Simulation summary

Within DFT (PBEsol), Cu2Au3Sn [Cmmm] is found to have a volume per atom of 16.1 Å³/atom.
Within hybrid DFT (HSE06), LaYSiN2O2 [P3m1] is found to have a volume per atom of 16.5 Å³/atom.
Within MACE-MPA-0 (machine-learned potential), Sr2BiI [R-3m] is found to have a volume per atom of 41.4 Å³/atom.
In experiments on TiAl2 (Cmmm), the volume is 16.09 Å³/atom (diffraction). Within DFT (r2SCAN), TiAl2 [P2/m] is found to have a volume per atom of 15.7 Å³/atom.
Within DFT (r2SCAN), TlSc4S3 [P63/mmc] is found to have a volume per atom of 19.4 Å³/atom.
As measured, unstrained InS (Pnnm) has a volume of 23.29 Å³/atom (diffraction). InS [Pnnm] (+1.5% uniaxial strain along [100]) was studied in DFT (r2SCAN), where its volume per atom equals 25.1 Å³/atom.
Within hybrid DFT (HSE06), Y2Cu2In [P4/mbm] (+0.8% uniaxial strain along [110]) is found to have a volume per atom of 21.5 Å³/atom.
Within DFT (r2SCAN), In12C2P3N [P1] (+1.2% biaxial strain in the (001) plane) is found to have a volume per atom of 20.8 Å³/atom.
Within DFT (r2SCAN), ordered Mg0.75Zn0.25Te [P-43m] is found to have a volume per atom of 32.5 Å³/atom.
Within r²SCAN+rVV10, ordered Sr0.5Ca0.5Zn [Pmc21] is found to have a volume per atom of 28.5 Å³/atom.
HgIn2PbBr4 [C2/m] was studied in PBEsol+D3(BJ) (remark: doubtful: it relaxed to a cell whose proportions differ from the given one's by over 8%), where its volume per atom equals 29.2 Å³/atom.
Experimentally, InBr3 (C2/m) has a volume of 30.33 Å³/atom (diffraction). Within r²SCAN+rVV10, InBr3 [C2/m] is found to have a volume per atom of 30.9 Å³/atom.
Experimentally, FeTlO3 (Pnma) has a volume of 11.28 Å³/atom (diffraction). Within DFT (PBEsol), FeTlO3 [R-3] (remark: not the ground state) is found to have a volume per atom of 13.8 Å³/atom.
Within DFT (r2SCAN), ordered Mg0.2Cd0.8S0.8Se0.2 [Imm2] is found to have a volume per atom of 25.5 Å³/atom.
YZrCu2In2 [P-6m2] was studied in DFT (LDA), where its volume per atom equals 19.2 Å³/atom.
Sc2In3GaN6 [C2/m] was studied in r²SCAN+D3(BJ), where its volume per atom equals 11.6 Å³/atom.
Ca2Cu4Ga3Si [P-4m2] was studied in DFT (r2SCAN), where its volume per atom equals 17.0 Å³/atom.
TaTi3Mo2 [P4/mmm] was studied in hybrid DFT (HSE06), where its volume per atom equals 16.5 Å³/atom.
Within DFT (r2SCAN), NbNi6In [P4/mmm] is found to have a volume per atom of 12.3 Å³/atom.
Cs2Sr2(CO3)3 [I213] was studied in DFT (r2SCAN), where its volume per atom equals 15.9 Å³/atom.
Within r²SCAN+rVV10, La2PtTe [P63/mmc] is found to have a volume per atom of 30.9 Å³/atom.
Bi17W3O33 [P1] was studied in r²SCAN+U, where its volume per atom equals 16.1 Å³/atom.
Within DFT (PBEsol), RuAl2 [I4/mmm] is found to have a volume per atom of 13.7 Å³/atom.
ZrS2Cl2 [C2/m] was studied in r²SCAN+rVV10, where its volume per atom equals 23.4 Å³/atom.